compound & space group & case & method & remark & result & experiment \\
\hline
BeMgZn$_2$S$_4$ & P$\bar{4}$2m & - & PET-OMat-S+D3(BJ) (machine-learned potential) & - & speed of sound (shear waves, polycrystal) 3.185 km/s; elastic Debye temperature θ$_D$ 400.3 K & - \\
Rb$_2$Ba$_2$NpO$_6$ & C2/m & - & HSE06 & - & calculated energy gap 4.1 eV & - \\
a-Te$_{0.63}$Si$_{0.37}$ & - & - & r2SCAN+rVV10 & a learned potential made the glass; its conductivities tend to be high & minimum thermal conductivity κ$_{min}$ at 300 K from the Cahill model 0.26 W m-1 K-1; Cahill-Pohl lower limit to the thermal conductivity at high T 0.26 W m-1 K-1; longitudinal sound speed c$_L$ 2.36 km/s; transverse sound velocity 1.32 km/s & - \\
LiAgSc2O4 & P-3m1 & (0001) surface, against: InP & HSE06, as a correction to r2SCAN & - & surface HSE06-calculated ionization energy (IE) 4.57 eV; surface electron affinity (EA) from the HSE06 hybrid functional 0.37 eV & - \\
interface of β-Ga1.75Al0.25O3 with β-AlGa0.75In0.25O3, pseudomorphic on β-AlGa0.75In0.25O3($\bar{2}$01) & - & - & a dielectric-dependent hybrid+SOC & - & barrier height for electrons going from β-Ga1.75Al0.25O3 to β-AlGa0.75In0.25O3 0.472 eV; calculated bandgap of β-Ga1.75Al0.25O3 5.293 eV; calculated bandgap of β-AlGa0.75In0.25O3 5.769 eV & - \\
BaHBr & P4/nmm & - & r2SCAN+rVV10 & - & K$_0$ 35 GPa & - \\
MgSnH$_6$ & P312 & - & PBEsol & - & electron effective mass m* 0.24 m0 & - \\
BaCa$_2$Y$_6$O$_{12}$ & P$\bar{6}$ & - & r²SCAN & - & occupation n_5p per Ba atom 5.9; centre of gravity of the occupied Ba 5p states with respect to the top of the valence band -11.12 eV; occupation n_4d per Y atom 1.2; centre of gravity of the occupied Y 4d states with respect to the top of the valence band -1.90 eV; occupation n_2p per O atom 5.1; centre of gravity of the occupied O 2p states with respect to the top of the valence band -1.29 eV & - \\
UTi$_2$O$_6$ & C2/m & - & OFR2 & doubtful: it includes the strain energy of another functional's geometry & formation energy from the elements -3.3 eV/atom & formation enthalpy = -2978 kJ/mol, or -3.429 eV per atom (for the composition U₀.₉₇Ti₂.₀₃O₆, at 298 K, by oxide melt solution calorimetry) \\
KFeCr$_2$O$_8$ & C2/m & - & r2SCAN+U & - & V$_{zz}$(K) -2.26 ×10²¹ V/m²; η of the EFG at K 0.05; K NQCC (absolute value) 3.30 MHz; highest NQR transition frequency for K 1.65 MHz; V$_{zz}$(Fe) -0.37 ×10²¹ V/m²; η of the EFG at Fe 0.39 & - \\
Fe$_2$O$_3$ & Pc & - & r2SCAN+U & - & K$_0$ 170 GPa & Fe2O3 (haematite, R-3c): bulk modulus = 228 GPa (298 K, K' fixed at 4.0) \\
Ag$_3$PO$_4$ & C2/c & - & r²SCAN & - & energy above the convex hull 0.0 meV atom⁻¹; cohesive energy (E$_{coh}$) 4.15 eV/atom; mass density 6.28 g/cc & Ag3PO4 (P-43n): density = 6.39 g/cm³ \\
InGaBP$_3$ & P3m1 & - & HSE06 & - & calculated smallest valence-to-conduction band gap at the same k-point 0.919 eV & - \\
1T-VS$_2$ & - & isolated Si impurity & r2SCAN+rVV10 & it replaces V & solution energy at the solubility limit 0.34 eV; solute misfit volume 4.6 Å³ per solute atom & - \\
Cs$_2$ZnF$_4$ & I4/mmm & - & r²SCAN & - & average partial charge on cesium by Bader partitioning 0.91 e; average partial charge on zinc by Bader partitioning 1.49 e; average partial charge on fluorine by Bader partitioning -0.83 e & - \\
Na$_2$Zn(PO$_4$)(OH) & P2$_1$/c & temp. 300 K & r²SCAN & - & constant-volume heat capacity 2.41 MJ/(m³ K) & - \\